Simulation summary

Q: What does r2SCAN+D4 give for GeF2 [P212121]?
A: The crystallographic density Dx is 3.92 g/cm3 and the energy above the convex hull of competing phases is 11 meV atom⁻¹.
In the lab, GeF2 (P212121) shows a density of 3.64 g/cm³ (orthorhombic, 298 K).

Task: estimate the r2SCAN result for HoZn2 [Imma].
Answer: crystallographic density Dx 8.49 g/cm3, energy above the convex hull of competing phases -50 meV atom⁻¹ and density of states at the Fermi energy 0.53 per eV per atom

Q: What does r2SCAN give for Ca2H2Sb [I4/mmm]?
A: The crystallographic density Dx is 3.59 g/cm3, the energy above the convex hull of competing phases is -24 meV atom⁻¹, the cohesive energy Ec is 3.14 eV per atom and the density of states at the Fermi energy is 0.13 per eV per atom.

Q: What does r2SCAN give for Lu6Os7Ge5 [P-62m]?
A: The crystallographic density Dx is 14.39 g/cm3, the energy above the convex hull of competing phases is 47 meV atom⁻¹, the cohesive energy Ec is 6.22 eV per atom and the density of states at the Fermi energy is 0.45 per eV per atom.

Task: estimate the PBE result for LiBa2Pt2 [Immm].
Answer: crystallographic density Dx 8.47 g/cm3, energy above the convex hull of competing phases 24 meV atom⁻¹, cohesive energy Ec 3.94 eV per atom and density of states at the Fermi energy 0.48 per eV per atom

Q: What does r2SCAN give for AlCd2Li2 [R-3m]?
A: The crystallographic density Dx is 4.95 g/cm3, the energy above the convex hull of competing phases is 26 meV atom⁻¹, the cohesive energy Ec is 1.97 eV per atom and the density of states at the Fermi energy is 0.19 per eV per atom.

Task: estimate the r2SCAN+rVV10 result for Au4Sr5Te3 [P-3m1].
Answer: crystallographic density Dx 7.15 g/cm3, energy above the convex hull of competing phases 28 meV atom⁻¹, cohesive energy Ec 4.08 eV per atom and density of states at the Fermi energy 0.09 per eV per atom

Task: estimate the PBE result for Al3IrSc3Si2 [P-62m].
Answer: crystallographic density Dx 4.97 g/cm3, energy above the convex hull of competing phases -64 meV atom⁻¹, cohesive energy Ec 5.21 eV per atom and density of states at the Fermi energy 0.30 per eV per atom

Q: What does r2SCAN+rVV10 give for IK2NaO [Cmcm]?
A: The crystallographic density Dx is 2.74 g/cm3 and the cohesive energy Ec is 2.83 eV per atom.

Task: estimate the PBEsol result for rock-salt TiN [Fm-3m] (-2.4% uniaxial strain along [110]).
Answer: crystallographic density Dx 5.601 g/cm3, mean nearest-neighbour distance 2.086 angstrom, shortest bond length from Ti to its first coordination sphere 2.086 angstrom, maximum first-shell Ti–neighbour separation r_max 2.109 angstrom and mean ε_trans 0.592 %
In the lab, unstrained TiN (cubic, Fm-3m) shows a density of 5.4 g/cm³ (293 K).

Q: What does PBEsol give for Al3NAs2 [I-4m2]?
A: The crystallographic density Dx is 3.829 g/cm3, the mean nearest-neighbour distance is 2.213 angstrom, the unit-cell edge length a is 3.743 angstrom, the unit cell dimension c is 15.15 angstrom and the mean first-shell distance ⟨R⟩ for the Al site is 2.213 angstrom.

Q: What does LDA give for AsCo2Cr3N [Fd-3m]?
A: The crystallographic density Dx is 8.61 g/cm3 and the density of states at the Fermi energy is 1.00 per eV per atom.

Q: What does r2SCAN give for AlBO3 [R-3c]?
A: The crystallographic density Dx is 4.04 g/cm3, the energy above the convex hull of competing phases is 1003 meV atom⁻¹ and the cohesive energy Ec is 5.62 eV per atom.

Q: What does r2SCAN give for Be5S6Tl2 [P-4m2]?
A: The crystallographic density Dx is 4.58 g/cm3, the energy above the convex hull of competing phases is 202 meV atom⁻¹ and the cohesive energy Ec is 3.98 eV per atom.

Task: estimate the r2SCAN result for B4Ir4La [P42/n].
Answer: crystallographic density Dx 13.39 g/cm3, cohesive energy Ec 6.99 eV per atom and density of states at the Fermi energy 0.25 per eV per atom

Task: estimate the PBE result for LiY5Sn3 [P63/mcm].
Answer: crystallographic density Dx 5.55 g/cm3, energy above the convex hull of competing phases 65 meV atom⁻¹, cohesive energy Ec 4.19 eV per atom and density of states at the Fermi energy 0.82 per eV per atom

Task: estimate the r2SCAN result for BCLuNi [P4/nmm].
Answer: crystallographic density Dx 9.38 g/cm3, energy above the convex hull of competing phases -59 meV atom⁻¹, cohesive energy Ec 6.34 eV per atom and density of states at the Fermi energy 0.16 per eV per atom

Q: What does PBEsol give for LuPd2Sb [Fm-3m]?
A: The crystallographic density Dx is 11.52 g/cm3, the mean nearest-neighbour distance is 2.879 angstrom, the unit-cell edge length a is 6.648 angstrom and the average Sb-site bond length (8 nearest neighbors) is 2.879 angstrom.
Experiment gives LuPd2Sb (Fm-3m) a = 6.626 Å (polycrystal, powder X-ray diffraction).

Q: What does r2SCAN+rVV10 give for AlIrS3 [R3c]?
A: The crystallographic density Dx is 6.29 g/cm3, the energy above the convex hull of competing phases is 35 meV atom⁻¹ and the cohesive energy Ec is 4.97 eV per atom.

Task: estimate the r2SCAN result for HfSnO3 [R3m].
Answer: crystallographic density Dx 7.99 g/cm3 and energy above the convex hull of competing phases 142 meV atom⁻¹

Task: estimate the r2SCAN result for Ni2Sn2Y [I4/mmm].
Answer: crystallographic density Dx 7.54 g/cm3, energy above the convex hull of competing phases 75 meV atom⁻¹, cohesive energy Ec 4.43 eV per atom and density of states at the Fermi energy 0.64 per eV per atom

Q: What does r2SCAN+rVV10 give for BaBiCdP [P4/nmm]?
A: The crystallographic density Dx is 6.95 g/cm3, the energy above the convex hull of competing phases is 46 meV atom⁻¹, the cohesive energy Ec is 3.14 eV per atom and the density of states at the Fermi energy is 0.07 per eV per atom.

Task: estimate the r2SCAN+D4 result for Bi4Br5O8Y3 [P4mm].
Answer: crystallographic density Dx 7.18 g/cm3

Q: What does r2SCAN give for AsBa2Ir2Sb [Pmc21]?
A: The crystallographic density Dx is 8.76 g/cm3, the energy above the convex hull of competing phases is 143 meV atom⁻¹, the cohesive energy Ec is 4.69 eV per atom and the density of states at the Fermi energy is 0.83 per eV per atom.